Simulation summary

Sc2TeS2 (Fddd) by r2SCAN meta-GGA => calculated density 3.83 g/cm³, signed distance to the hull of all other phases (positive above) 38 meV per atom, cohesive energy of the solid 5.15 eV per atom
Y10HfN12 (yttrium hafnium nitride) (I4mm) by r2SCAN meta-GGA => calculated density 6.32 g/cm³, signed distance to the hull of all other phases (positive above) 70 meV per atom, cohesive energy of the solid 6.39 eV per atom, N(EF) 0.08 per eV per atom
amorphous Si93Ca7 oxide by r2SCAN+rVV10 (remark: a learned potential made the glass) => mass density (ρ) 2.347 g/cm³, elastic modulus (E) 70.829 GPa, average cation coordination 4.074, mean bond length 1.686 Å, E_form -2.997 eV per atom
Ta28HgTe4Se4 (I4/mmm) by r2SCAN+rVV10 => calculated density 13.90 g/cm³, signed distance to the hull of all other phases (positive above) 9 meV per atom, cohesive energy of the solid 7.15 eV per atom, N(EF) 0.61 per eV per atom
Li3PdH2 (lithium palladium hydride) (P-3m1) by r2SCAN meta-GGA => calculated density 3.62 g/cm³, signed distance to the hull of all other phases (positive above) 19 meV per atom, cohesive energy of the solid 2.68 eV per atom, N(EF) 0.09 per eV per atom
SbAsS2F2 (Pmn21) by r2SCAN+D3(BJ) => calculated density 4.708 g/cm³, average nearest-neighbor distance ⟨dNN⟩ 2.297 Å, a-axis length 3.641 Å, unit cell dimension b 6.686 Å, c-axis length 8.659 Å, average nearest-neighbor distance at the 6-coordinate As site 2.467 Å
SrLaFeMoO6 (P21) by r2SCAN+U => calculated density 6.18 g/cm³, signed distance to the hull of all other phases (positive above) 32 meV per atom
Al35RuN36 (aluminum ruthenium nitride) (P3m1) by r2SCAN meta-GGA => calculated density 3.41 g/cm³, cohesive energy of the solid 5.76 eV per atom
Ni2MoO6 (nickel molybdenum oxide) (P6322) by r2SCAN+U => calculated density 4.50 g/cm³, signed distance to the hull of all other phases (positive above) 306 meV per atom
Mg4In14Sb17 (magnesium indium antimonide) (Cm) by r2SCAN meta-GGA => calculated density 5.22 g/cm³, signed distance to the hull of all other phases (positive above) 27 meV per atom, cohesive energy of the solid 2.65 eV per atom, N(EF) 0.19 per eV per atom
amorphous Ta81Bi19 oxide by r2SCAN+rVV10 (remark: a learned potential made the glass) => mass density (ρ) 7.761 g/cm³, elastic modulus (E) 80.222 GPa, average cation coordination 5.661, mean bond length 2.028 Å, E_form -2.796 eV per atom
Os2Ir intermetallic (Cmcm) by r2SCAN meta-GGA => calculated density 22.53 g/cm³, signed distance to the hull of all other phases (positive above) 4 meV per atom, cohesive energy of the solid 7.79 eV per atom, N(EF) 0.64 per eV per atom
MgNa2GeO4 (Pc) by r2SCAN meta-GGA => calculated density 3.22 g/cm³, signed distance to the hull of all other phases (positive above) -6 meV per atom, cohesive energy of the solid 4.60 eV per atom
Nb3HfCN3 (Pm-3m) by DFT (PBEsol) => calculated density 9.777 g/cm³, average nearest-neighbor distance ⟨dNN⟩ 2.214 Å, a-axis length 4.428 Å, average nearest-neighbor distance at the 6-coordinate Nb site 2.214 Å
KMgSb (P4/nmm) by DFT (PBEsol) => calculated density 3.274 g/cm³, average nearest-neighbor distance ⟨dNN⟩ 3.141 Å, a-axis length 4.782 Å, c-axis length 8.213 Å, average nearest-neighbor distance at the 4-coordinate Mg site 2.915 Å; vs observed: a = 4.812, c = 8.202 Å
indium bismuthide (P42/mnm) by DFT (PBEsol) => calculated density 6.699 g/cm³, average nearest-neighbor distance ⟨dNN⟩ 2.900 Å, a-axis length 8.205 Å, c-axis length 4.769 Å, average nearest-neighbor distance at the 4-coordinate Bi site 2.918 Å
CsBrF2 (R-3m) by r2SCAN meta-GGA => calculated density 4.404 g/cm³, average nearest-neighbor distance ⟨dNN⟩ 2.245 Å, a-axis length 5.699 Å, c-axis length 10.08 Å, mean first-shell distance at the F site 1.969 Å
SnCd3P2S2 (P-4m2) by r2SCAN+rVV10 => calculated density 4.81 g/cm³, signed distance to the hull of all other phases (positive above) 16 meV per atom, cohesive energy of the solid 3.05 eV per atom
LaCd9Al2 intermetallic (I41/amd) by r2SCAN meta-GGA => calculated density 7.62 g/cm³, signed distance to the hull of all other phases (positive above) 89 meV per atom, cohesive energy of the solid 1.85 eV per atom, N(EF) 0.27 per eV per atom
Au6Ge5 (C2/m) by DFT (PBEsol) => calculated density 12.20 g/cm³, average nearest-neighbor distance ⟨dNN⟩ 2.556 Å, a-axis length 25.75 Å, unit cell dimension b 4.396 Å, c-axis length 3.734 Å, β (conventional cell) 95.47 degrees
BaGdO3 (barium gadolinium oxide) (R-3c) by r2SCAN meta-GGA => calculated density 6.80 g/cm³, signed distance to the hull of all other phases (positive above) 122 meV per atom, cohesive energy of the solid 5.86 eV per atom, N(EF) 0.28 per eV per atom
Cs5Au5HgBi4 (C2/m) by r2SCAN meta-GGA => calculated density 7.12 g/cm³, signed distance to the hull of all other phases (positive above) 24 meV per atom, cohesive energy of the solid 2.41 eV per atom
AlSiP (P3m1) by r2SCAN meta-GGA => calculated density 2.32 g/cm³, signed distance to the hull of all other phases (positive above) 58 meV per atom, cohesive energy of the solid 4.32 eV per atom
(ZrO2)0.571(Al2O3)0.19(HfO2)0.238 glass by r2SCAN+rVV10 (remark: a learned potential made the glass) => mass density (ρ) 5.783 g/cm³, elastic modulus (E) 148.566 GPa, average cation coordination 5.915, mean bond length 2.043 Å, E_form -3.545 eV per atom
DyRhZn intermetallic (Pnma) by r2SCAN meta-GGA => calculated density 9.89 g/cm³, signed distance to the hull of all other phases (positive above) -23 meV per atom, N(EF) 0.44 per eV per atom
Cd2Zn3Te5 (I-4m2) by r2SCAN meta-GGA => calculated density 5.649 g/cm³, average nearest-neighbor distance ⟨dNN⟩ 2.695 Å, a-axis length 4.433 Å, c-axis length 31.68 Å, average nearest-neighbor distance at the 4-coordinate Te site 2.726 Å
quadruple perovskite CaCu3Mn4O12 (Im-3) by r2SCAN meta-GGA => calculated density 5.76 g/cm³, signed distance to the hull of all other phases (positive above) -5 meV per atom, cohesive energy of the solid 4.85 eV per atom
calcium carbonate (Imm2) by HSE06 hybrid DFT => calculated density 2.755 g/cm³, average nearest-neighbor distance ⟨dNN⟩ 1.492 Å, a-axis length 3.601 Å, unit cell dimension b 6.671 Å, c-axis length 5.022 Å, average nearest-neighbor distance at the 10-coordinate Ca site 2.584 Å; vs observed: CaCO3 (calcite, R-3c): density 2.7 g/cm³
SrPdRuO6 (P312) by r2SCAN meta-GGA => calculated density 5.24 g/cm³
La3RuIn intermetallic (Pnma) by r2SCAN meta-GGA => calculated density 6.87 g/cm³, signed distance to the hull of all other phases (positive above) 36 meV per atom, cohesive energy of the solid 4.56 eV per atom, N(EF) 0.44 per eV per atom
SrMg2Zr2O7 (Imm2) by r2SCAN meta-GGA => calculated density 4.717 g/cm³, average nearest-neighbor distance ⟨dNN⟩ 2.139 Å, a-axis length 4.162 Å, unit cell dimension b 17.50 Å, c-axis length 4.162 Å, average nearest-neighbor distance at the 5-coordinate Zr site 2.074 Å
cubic Laves phase Co2Ti by r2SCAN meta-GGA => calculated density 7.36 g/cm³, cohesive energy of the solid 4.94 eV per atom, N(EF) 0.72 per eV per atom